{"compound": "Cr3CsSe8V2", "space_group": "C2/m, No. 12", "method": "r²SCAN", "minimum V–Se interatomic distance [Å]": 2.42, "minimum Cr–Se interatomic distance [Å]": 2.49, "minimum Cs–Se interatomic distance [Å]": 3.58}
{"compound": "CoNi5", "space_group": "P4/mmm, No. 123", "method": "r²SCAN", "L* (CIELAB colour)": 86, "CIELAB red-green coordinate a*": 0.00, "CIE 1976 b* coordinate": -1, "C* value in CIELAB color space": 1}
{"compound": "Al2Cs2P2S", "space_group": "C2/m, No. 12", "system": "+1% (001) biaxial strain", "method": "PET-OMat-S (machine-learned potential)", "E_strain [meV per atom]": 1.268, "average in-plane stress (tensile positive) [GPa]": 0.663}
{"compound": "Heusler Ni2MnSn", "space_group": "Fm-3m", "method": "vdW-DF-cx", "formation energy [eV atom⁻¹]": -0.17, "measured": "formation enthalpy = -118.8 kJ/mol (298 K, direct reaction calorimetry)"}
{"compound": "Y2WO6", "space_group": "P212121", "method": "HSE06", "theoretical direct gap Eg^dir [eV]": 5.02, "theoretical density [g/cm³]": 6.32, "decomposition energy ΔEd (compound minus competing phases) [meV per atom]": -20, "measured": "Y2WO6 (P21/m): density = 6630 kg/m³"}
{"compound": "Ag3MgNi3Sc5", "space_group": "Imm2, No. 44", "method": "HSE06", "theoretical electronic band gap [eV]": 0.00}
{"compound": "Mg2Ag5In5", "space_group": "Pmmm", "method": "r²SCAN", "average QTAIM atomic volume of Mg [Å³]": 11.8, "average QTAIM atomic volume of Ag [Å³]": 24.5, "average QTAIM atomic volume of In [Å³]": 25.2}
{"compound": "Ti2Co2Zn", "space_group": "P4/mbm", "method": "r²SCAN", "main component Vzz of the EFG tensor at Ti [×10²¹ V/m²]": 3.62, "EFG asymmetry parameter η at the Ti site": 0.19, "magnitude of the Ti quadrupole coupling constant [MHz]": 21.6, "highest ν_NQR(Ti) [MHz]": 4.62, "main component Vzz of the EFG tensor at Co [×10²¹ V/m²]": 3.86, "EFG asymmetry parameter η at the Co site": 0.07}
{"compound": "AgHfRh2", "space_group": "P4/mmm, No. 123", "method": "r²SCAN", "DOS at EF [per eV per atom]": 0.85}
{"compound": "Au2Ga2In", "space_group": "P2_1/m, No. 11", "method": "r²SCAN", "avg. Bader charge (Au) [e]": -0.85, "avg. Bader charge (In) [e]": 0.73, "avg. Bader charge (Ga) [e]": 0.49}
{"compound": "Nb6WMn", "space_group": "I4/mmm", "method": "r²SCAN", "remark": "metallic, and in good metals electrons carry most of the heat", "B/G": 3.19, "longitudinal speed of sound [km s⁻¹]": 4.97, "transverse speed of sound [km s⁻¹]": 2.34, "mean sound velocity vm [km s⁻¹]": 2.63, "Debye temperature TD [K]": 304, "minimum lattice thermal conductivity [W/(m·K)]": 0.81}
{"compound": "C10H12O3", "space_group": "P2_1, No. 4", "method": "r2SCAN+rVV10", "me* at 11° from c [m0]": 2.7, "electron effective mass along b [m0]": 3.8, "conduction-band effective mass 11° off the bc-plane normal [m0]": 10}
{"compound": "CsCl-type RuSi(111)", "system": "top layer Ru, then Si and, on the other side, top layer Si, then Ru", "method": "r²SCAN", "average surface formation energy [J m⁻²]": 2.14, "mean surface stress (fxx + fyy)/2 (tension positive) [N/m]": 4.2}
{"compound": "C8H6BrCl3O", "space_group": "P-1, No. 2", "method": "r2SCAN+rVV10", "energy above the hull (EAH) [meV per atom]": 247, "cohesion energy [eV atom⁻¹]": 4.59, "theoretical density [g/cm³]": 2.07}
{"compound": "a-Al2O3-Bi2O3 (50 mol% Bi2O3, balance Al2O3)", "method": "r2SCAN+rVV10", "remark": "a learned potential made the glass", "mass per unit volume [g/cm³]": 6.36}
{"compound": "Ag (100)/IrAs3 (100) junction", "method": "r2SCAN+rVV10", "d_min (film–substrate) [Å]": 2.55, "interface dipole (ID) [eV]": -0.749}
{"compound": "CGeSi2", "space_group": "P-4m2, No. 115", "method": "OFR2", "remark": "doubtful: the cell and its end members may not have kept one structure", "alloy formation enthalpy from the F-43m parent compounds SiC and SiGe [meV per atom]": 409.4}
{"compound": "I4KLiMn", "space_group": "I-4, No. 82", "method": "r2SCAN+U+rVV10", "hole effective mass in the ab plane [m0]": 17, "c-axis hole mass mh,c [m0]": 10}
{"compound": "LaN2Ti", "space_group": "P4/nmm, No. 129", "method": "r²SCAN", "atomic volume [Å3/atom]": 14.4}
{"compound": "Rh5Sc6Sn", "space_group": "Immm, No. 71", "method": "r²SCAN", "formation energy [eV atom⁻¹]": -0.93}
{"compound": "Hf15RuSi16", "space_group": "Cm, No. 8", "method": "r²SCAN", "net magnetic moment μ [Bohr magnetons per atom]": 0.00}
{"compound": "rhodonite (MnO3Si)", "method": "r2SCAN+U", "stiffness matrix element C45 [GPa]": -5.0, "stiffness matrix element C46 [GPa]": -5.7, "stiffness matrix element C56 [GPa]": 5.0}
{"compound": "Fe2IrPt", "space_group": "Cmmm, No. 65", "method": "r²SCAN", "minimum Fe–Ir interatomic distance [Å]": 2.64, "minimum Fe–Pt interatomic distance [Å]": 2.64}
{"compound": "F5MoSr", "space_group": "C2/c, No. 15", "method": "r2SCAN+U shifted to the HSE06 gap", "zero-frequency electronic refractive index": 1.50, "high-frequency dielectric constant ε∞": 2.25, "RI at 589 nm": 1.51, "long-wavelength birefringence": 0.027, "birefringence (λ = 589 nm)": 0.027, "νd": 57}